First-principles data

[r²SCAN] a-Al0.66Si0.24Ta0.1O1.72 (remark: a learned potential made the glass): energy of formation (E_form) = -3.029 eV per atom
[r2SCAN + SOC] CsCl-type FeV: magnetocrystalline anisotropy coefficient = 0.018 MJ/m³, magnetocrystalline anisotropy (MCA) = 0.0014 meV per magnetic atom, spin-only saturation magnetization μ₀M_s = 0.36 T; vs experimental value: saturation moment per atom 0.41 μB (saturation magnetisation)
[r2SCAN+rVV10] C12H12BIN8Pb in No. 2: elastic modulus c24 = 1.0 GPa, elastic modulus c25 = 1.2 GPa, elastic modulus c26 = 7.6 GPa, elastic modulus c34 = -0.2 GPa, elastic modulus c35 = -1.4 GPa, elastic modulus c36 = -0.4 GPa
[r2SCAN + SOC] SrZrAs2O8 in No. 12, valence-band holes: thermopower S with 1e+18 carriers/cm³ at 600 K = 799 uV/K, thermopower S with 1e+19 carriers/cm³ at 600 K = 601 uV/K, thermopower S with 1e+20 carriers/cm³ at 600 K = 402 uV/K, thermopower S with 1e+21 carriers/cm³ at 600 K = 201 uV/K
[r2SCAN+rVV10 shifted to the HSE06 gap] C18H13NO4 in P-1: refractive index n at 36° from [100] (λ = 589 nm) = 1.70, refractive index (589 nm, 26° from c) = 1.84, index of refraction at 589 nm along a principal axis tilted 38° from b = 2.05
[r²SCAN] PdEuSi3 in No. 107: europium electric field gradient (V_zz) = 2.96 ×10²¹ V/m², electric field gradient asymmetry η at the europium nucleus = 0.08, absolute value of eQV_zz/h at the europium nucleus = 64.7 MHz, max. NQR freq. (Eu) = 19.4 MHz, palladium electric field gradient (V_zz) = -2.08 ×10²¹ V/m², electric field gradient asymmetry η at the palladium nucleus = 0.03
[r²SCAN] Ca3C3Se in No. 1 (remark: without LO-TO splitting): top zone-centre optical mode = 1667 cm⁻¹
[PBEsol] Al2GaN3 in No. 71: min. optical phonon freq. at Γ (imag. as negative) = 192.0 cm⁻¹, lattice thermal conductivity at 300 K, averaged over x, y and z = 25.37 W/m·K, average lattice thermal conductivity of the isotopically pure crystal at 300 K = 25.55 W/m·K
[r²SCAN] In3Pd2Sr4 in No. 12: distance between the nearest palladium and indium atoms = 2.81 Å, distance between the nearest strontium and palladium atoms = 3.07 Å
[r²SCAN] TaGa5La3O14 in No. 150: La 5d electron count per atom (filled states) = 1.1, band center ε_5d − E_F of occupied La states = -7.05 eV, La 4f electron count per atom (filled states) = 0.2, band center ε_4f − E_F of occupied La states = -6.15 eV, Ga 4s electron count per atom (filled states) = 0.5, band center ε_4s − E_F of occupied Ga states = -9.75 eV
[r2SCAN+rVV10] KZnO2Cl3 in No. 14: average atomic basin volume of potassium from Bader analysis = 21.3 Å³, average atomic basin volume of zinc from Bader analysis = 12.5 Å³, average atomic basin volume of chlorine from Bader analysis = 34.8 Å³, average atomic basin volume of oxygen from Bader analysis = 17.0 Å³
[vdW-DF-cx] scheelite lithium yttrium fluoride: isotropic Poisson's ratio = 0.356, elastic stiffness c11 = 111 GPa, elastic stiffness c13 = 59.7 GPa; vs experimental value: Poisson's ratio 0.33 (tetragonal), C11 121 GPa (tetragonal, single crystal, 298 K), C13 52.6 GPa (ultrasonic)